According to a Pourbaix diagram (r²SCAN, with tabulated energies of ions and oxides), Li2Cu5S5 [C2] (pH: 7) has an aqueous decomposition free energy ΔG_pbx at 0.2 V and pH 7 of 0.20 eV atom⁻¹, a mole fraction of constituent elements other than O and H leached or evolved as gas at 0.2 V, pH 7 of 31 % and a volume of oxygen-bearing solid decomposition products relative to the original volume at 0.2 V and pH 7 of 0.0.